First-principles data

CeNH in P4/nmm was studied in derived from r2SCAN and from the RPA on formation and cohesion (on PBE's orbitals), where its correction by the RPA to the formation energy equals 0.13 eV per atom.
Within derived from perturbation theory for the dielectric response (r2SCAN), V2O5 in Pnma is found to have a largest principal refractive index of 2.34 and a largest principal Born charge of V of 6.29 e.
A freestanding sheet of Al2SeS (bilayer, parallel stacking, Se above a hollow site) was studied in r2SCAN+D3(BJ), where its computed band gap equals 2.04 eV.
Within CHGNet 0.3.0 (machine-learned potential), WC-type NbN in P-6m2 (ε_[11-20] = +2%, uniaxial) is found to have a volume of 11.1 Å³/atom. In the lab, unstrained NbN (P-6m2) shows a volume of 10.44 Å³/atom (diffraction).
MgGeN2 in R-3m was studied in PBE, where its lowest optical phonon at the zone centre (negative if imaginary) equals 202.8 cm⁻¹.
antifluorite Mg2Sn in Fm-3m (+2% biaxial strain in the (001) plane) was studied in r2SCAN (remark: without LO-TO splitting), where its highest zone-center phonon frequency equals 229 cm-1. In experiments on unstrained Mg2Sn (antifluorite, Fm-3m), the highest zone-centre phonon is 221 cm⁻¹ (ceramic, 300 K, Raman spectroscopy).
antiperovskite Fe3RhN in Pm-3m was studied in r2SCAN, where its volume equals 11.3 Å³/atom.
CsRbAu2 in Fm-3m (carriers: holes) was studied in PBEsol, with HSE06's band energies, where its hole mobility from full matrix elements, along the best axis equals 200 cm²/(V s), its weighted hole mobility, the mobility times the density-of-states mass to the power 3/2 equals 13 cm²/(V s), its momentum relaxation time of holes equals 20 fs, its size of the Seebeck coefficient with 10¹⁸ holes per cm³, by that model equals 280 μV/K, its acoustic phonons' share of the holes' resistance equals 0.0 % and its holes' density-of-states mass on HSE06's bands equals 0.16 mₑ.
Within r2SCAN+rVV10, KMg4As3 in P4/mmm (remark: without LO-TO splitting) is found to have a highest zone-center phonon frequency of 319 cm-1.
Within r2SCAN+rVV10, Ruddlesden-Popper Ba2SnO4 in I4/mmm is found to have a density of 6.68 g/cm³, an energy above competing phases of -28 meV/atom and a cohesive energy of 5.46 eV/atom. When Ba2SnO4 (I4/mmm) is measured, the density is 6.4 g/cm³ (nanostructure, experimental, nanocrystalline powder, hydrostatic in toluene).
Cs2AgInCl6 double perovskite in Fm-3m (on the lattice of Cs2AgBiCl6) was studied in PBEsol (remark: doubtful), where its mean electronic relative permittivity equals 3.742 and its long-wavelength refractive index (mean over directions) equals 1.934.
Mg2PdHg in Fm-3m was studied in r2SCAN, where its share of sunlight that a flat surface absorbs equals 21 %, its plasmonic quality −ε1/ε2 at 800 nm equals 0.87, its reflectance at 800 nm equals 74 % and its transmittance of daylight through a film 10 nm thick equals 23 %.